When unstrained LaNbO4 (monoclinic fergusonite, C2/c) is measured, the band gap is 4.35 eV (powder, UV-vis diffuse reflectance). We ran HSE06 on scheelite LaNbO4 (-1.5% uniaxial strain along [001]) and found that its calculated E_gap is 5.73 eV.